Task: estimate the GGA-PBEsol result for CHf2N2Nb (#156) (remark: without LO-TO splitting).
Answer: ω_max(Γ) 644 cm^-1

Task: estimate the r²SCAN result for CaLa2MgAl2 (Amm2).
Answer: site magnetic moment (max.) 0.10 Bohr magnetons, spontaneous magnetization 0.03 T, Fermi-level spin polarization magnitude 8 % and energetic preference for ferromagnetism over the lowest-lying alternative ordering 13 meV per magnetic atom

Task: estimate the at 0 K, r2SCAN result for ZnIn2I4 (P21).
Answer: largest clamped electro-optic coefficient 13.94 pm/V, n³r^S in the optimum orientation 173.2 pm/V and maximum clamped n³r/ε (ε along the applied field) 7.55 pm/V

Task: estimate the r²SCAN result for Ac2O2Te (I4/mmm).
Answer: volumetric mass density 8.24 g cm⁻³, energy above the convex hull of competing phases -241 meV/atom and E_coh 6.28 eV atom⁻¹

Q: What does PBE+D3 give for ordered In0.5Ga0.5N (#160) (+0.5% [0001] uniaxial strain) (remark: doubtful: the gap is so narrow that the bands may be crossed or inverted)?
A: The calculated band gap is 0.11 eV.
In the lab, In0.5Ga0.5N (alloy, wurtzite, P63mc) shows a band gap of 1.75 eV (film, 295 K, optical absorption).

Q: What does DFT-LDA give for Lu2VPO8 (I-4m2)?
A: The conduction-band effective mass is 1.61 m0.

Q: What does r²SCAN give for Al2EuH8 (#87)?
A: The site magnetic moment (max.) is 6.72 Bohr magnetons, the spontaneous magnetization is 0.46 T and the energetic preference for ferromagnetism over the lowest-lying alternative ordering is 1 meV per magnetic atom.

Q: What does isotropic Eliashberg theory in PBEsol give for IrPSr (#198)?
A: The superconducting Tc within the isotropic approximation to Eliashberg theory is 0.0 K.

Task: estimate the r2SCAN+D4 result for CdS (P63/mmc).
Answer: volume per atom 20.4 Å³/atom
In experiments on CdS (F-43m), the volume is 24.81 Å³/atom (diffraction).

Task: estimate the HSE result for CuHfNS (#129).
Answer: calculated direct band gap 1.92 eV

Q: What does PBEsol with the coupling to phonons give for InNbTi2 (#123)?
A: The Sommerfeld coefficient is 14.01 mJ/(mol K²).

Q: What does r²SCAN give for OsPaSn (#189)?
A: The E_f is -0.45 eV atom⁻¹.